DFT results

## Mn2Pd8Te (Immm)
r²SCAN results
volume: 16.2 Å³/atom

## Cd4Hf3SnO12 (P-1, triclinic), +3% [001] uniaxial strain
GGA-PBEsol results
volume: 12.4 Å³/atom

## Sr3Ca2(PO4)3F (P1, triclinic)
r²SCAN results
volume: 13.5 Å³/atom

## Ba2Bi2O2Te3 (C2/m, monoclinic)
r2SCAN-L results
volume: 30.6 Å³/atom

## Zr3Fe3GaGe2 (P-62m)
r²SCAN results
volume: 16.4 Å³/atom

## MgPbSnTe3 (P3m1, trigonal)
PBE0 results
volume: 31.0 Å³/atom

## Y3Hg2In (P4/mmm, tetragonal)
GGA-PBEsol results
volume: 25.0 Å³/atom

## L12 Cu3Al
r2SCAN+SOC results
volume: 12.1 Å³/atom

## Ti3CO (C2/c, monoclinic)
r²SCAN results
volume: 11.7 Å³/atom

## InSb31O48 (P1, triclinic)
r2SCANh results
volume: 17.1 Å³/atom

## TlInTeO6 (Cmmm)
r2SCAN+rVV10 results
volume: 12.8 Å³/atom

## PbSnZnSe3 (I4mm)
SevenNet-0 (machine-learned potential) results
volume: 26.4 Å³/atom

## Rb2AgHg (P21/m, monoclinic)
r²SCAN results
volume: 41.8 Å³/atom

## D019 Ni3In, -2.4% [0001] uniaxial strain
PET-OMat-S (machine-learned potential) results
volume: 12.9 Å³/atom

## CrZrSe3F (C2/m, monoclinic)
r2SCAN+rVV10 results
volume: 20.4 Å³/atom

## In4AlN3As2 (Cm, monoclinic), +1% [010] uniaxial strain
HSE results
volume: 18.4 Å³/atom

## Hf2FeSi (Amm2)
r²SCAN results
remark: doubtful: the cells may be in different spin or electronic states, so their differences needn't come from the stated change
volume: 16.6 Å³/atom

## Pb2FeNbO6 (P4/mmm, tetragonal)
PBEsol+U results
volume: 12.7 Å³/atom

## hexagonal Mn3Sn (P63/mmc, hexagonal)
HSE results
volume: 18.4 Å³/atom
measured: volume 15.77 Å³/atom (diffraction)

## Sr3W2O9 (C2/c, monoclinic)
r2SCANh results
volume: 12.8 Å³/atom

## TlInSe2 (R3m, rhombohedral)
vdW-DF-cx results
volume: 27.4 Å³/atom
measured: TlInSe2 (I4/mcm): volume 27.90 Å³/atom (diffraction)

## InAl3Te4 (P63mc, hexagonal)
MACE-MPA-0+D3(BJ) (machine-learned potential) results
volume: 31.6 Å³/atom

## SeOF2 (P1, triclinic), under 2 GPa pressure
HSE06+D3(BJ) results
volume: 15.0 Å³/atom
measured: SeOF2 (Pca21) at ambient pressure: volume 16.44 Å³/atom (diffraction)

## W2Co5Ir (Amm2, orthorhombic)
r²SCAN results
volume: 12.1 Å³/atom

## SrSCl (Cmce, orthorhombic)
r²SCAN results
volume: 26.3 Å³/atom

## Ta2NbPd6Al3 (Cmmm, orthorhombic)
HISS+SOC results
volume: 15.0 Å³/atom

## Tl2ThSnS4 (P2/m, monoclinic)
HISS+SOC results
volume: 27.9 Å³/atom

## UAg2Si2 (I4/mmm, tetragonal)
HSE results
volume: 18.9 Å³/atom

## K3CuF7 (P4/mbm)
r²SCAN results
volume: 15.0 Å³/atom

## TaRu2Sb (P4/mmm, tetragonal)
r²SCAN results
volume: 16.2 Å³/atom

## CaBiN (Pmmn, orthorhombic)
SCAN+rVV10 results
volume: 21.3 Å³/atom

## Sr3Pt2Au (Cmmm, orthorhombic)
r²SCAN results
volume: 25.5 Å³/atom